Computed values

r2SCAN meta-GGA run on BaCu13 [Fm-3c] finished: electron phonon coupling lambda = 0.19, three lowest branches share of lambda = 9 %, superconducting temperature = 0.00 K, superconducting temperature anisotropic = 0.00 K, Sommerfeld coefficient with phonon enhancement = 14 mJ/(K² mol of formula units), states of both spins at Fermi level = 0.36 per eV per atom [measured: Sommerfeld coefficient 27 mJ/(mol K²) (from the low-temperature heat capacity, on a single crystal)]
r2SCAN meta-GGA run on SrCo2Al9 [P6/mmm] finished: electron phonon coupling lambda = 0.12, three lowest branches share of lambda = 17 %, superconducting temperature = 0.00 K, superconducting temperature anisotropic = 0.00 K, Sommerfeld coefficient with phonon enhancement = 4.1 mJ/(K² mol of formula units), states of both spins at Fermi level = 0.13 per eV per atom [measured: Sommerfeld coefficient 4.99 mJ/(mol K²) (at low temperatures, from the heat capacity, on single crystals)]
r2SCAN meta-GGA run on C15 MgCu2 finished: electron phonon coupling lambda = 0.25, three lowest branches share of lambda = 32 %, superconducting temperature = 0.00 K, superconducting temperature anisotropic = 0.00 K, Sommerfeld coefficient with phonon enhancement = 3.3 mJ/(K² mol of formula units), states of both spins at Fermi level = 0.37 per eV per atom [measured: Sommerfeld coefficient 3.12 mJ/(mol K²) (from the heat capacity)]
r2SCAN meta-GGA run on C15 LaNi2 [Fd-3m] finished: electron phonon coupling lambda = 0.36, three lowest branches share of lambda = 54 %, superconducting temperature = 0.00 K, superconducting temperature anisotropic = 0.14 K, Sommerfeld coefficient with phonon enhancement = 4.4 mJ/(K² mol of formula units), states of both spins at Fermi level = 0.46 per eV per atom [measured: LaNi2 (phase not stated): Sommerfeld coefficient 12.519 mJ/(mol K²) (low-temperature heat capacity)]
PBEsol+SOC run on ThCr2Si2-type YIr2Si2 finished: electron phonon coupling lambda = 0.32, three lowest branches share of lambda = 27 %, superconducting temperature = 0.00 K, superconducting temperature anisotropic = 0.00 K, Sommerfeld coefficient with phonon enhancement = 6.6 mJ/(K² mol of formula units), states of both spins at Fermi level = 0.42 per eV per atom [measured: YIr2Si2 (P4/nmm): superconducting temperature 2.52 K (by heat capacity, on a polycrystal), Sommerfeld coefficient 8 mJ/(mol K²) (from the heat capacity, on a polycrystal)]
PBEsol+SOC run on purple plague (AuAl2) [Fm-3m] finished: electron phonon coupling lambda = 0.33, three lowest branches share of lambda = 41 %, superconducting temperature = 0.00 K, superconducting temperature anisotropic = 0.00 K, Sommerfeld coefficient with phonon enhancement = 2.9 mJ/(K² mol of formula units), states of both spins at Fermi level = 0.31 per eV per atom [measured: superconducting temperature 0.1627 K, Sommerfeld coefficient 3.03 mJ/(mol K²) (CaF2 type, low-temperature calorimetry)]
r2SCAN meta-GGA run on 211 MAX phase Ta2AlC finished: electron phonon coupling lambda = 0.31, three lowest branches share of lambda = 23 %, superconducting temperature = 0.00 K, superconducting temperature anisotropic = 0.00 K, Sommerfeld coefficient with phonon enhancement = 3.8 mJ/(K² mol of formula units), states of both spins at Fermi level = 0.31 per eV per atom [measured: Sommerfeld coefficient 7.08 mJ/(mol K²) (211 MAX phase, low-temperature heat capacity)]
r2SCAN meta-GGA run on LaRhIn5 [P4/mmm] finished: electron phonon coupling lambda = 0.26, three lowest branches share of lambda = 22 %, superconducting temperature = 0.00 K, superconducting temperature anisotropic = 0.00 K, Sommerfeld coefficient with phonon enhancement = 6.6 mJ/(K² mol of formula units), states of both spins at Fermi level = 0.32 per eV per atom [measured: Sommerfeld coefficient 5.698 mJ/(mol K²) (from the heat capacity)]
PBEsol+SOC run on rocksalt HfC finished: electron phonon coupling lambda = 0.17, three lowest branches share of lambda = 38 %, superconducting temperature = 0.00 K, superconducting temperature anisotropic = 0.00 K, Sommerfeld coefficient with phonon enhancement = 0.70 mJ/(K² mol of formula units), states of both spins at Fermi level = 0.13 per eV per atom [measured: Sommerfeld coefficient 0.75 mJ/(mol K²) (B1 (NaCl type))]
r2SCAN meta-GGA run on C15 LaRh2 [Fd-3m] finished: electron phonon coupling lambda = 0.31, three lowest branches share of lambda = 21 %, superconducting temperature = 0.00 K, superconducting temperature anisotropic = 0.00 K, Sommerfeld coefficient with phonon enhancement = 3.9 mJ/(K² mol of formula units), states of both spins at Fermi level = 0.42 per eV per atom [measured: Sommerfeld coefficient 6.39 mJ/(mol K²)]
r2SCAN meta-GGA run on L12 LaPd3 [Pm-3m] finished: electron phonon coupling lambda = 0.13, three lowest branches share of lambda = 39 %, superconducting temperature = 0.00 K, superconducting temperature anisotropic = 0.00 K, Sommerfeld coefficient with phonon enhancement = 2.5 mJ/(K² mol of formula units), states of both spins at Fermi level = 0.23 per eV per atom [measured: Sommerfeld coefficient 0.28 mJ/(mol K²) (polycrystal, low-temperature specific heat)]
PBEsol+SOC run on LaIrGe3 [I4mm] finished: electron phonon coupling lambda = 0.31, three lowest branches share of lambda = 25 %, superconducting temperature = 0.00 K, superconducting temperature anisotropic = 0.00 K, Sommerfeld coefficient with phonon enhancement = 4.6 mJ/(K² mol of formula units), states of both spins at Fermi level = 0.30 per eV per atom [measured: Sommerfeld coefficient 4 mJ/(mol K²) (below 8 K, from the heat capacity, on a polycrystal)]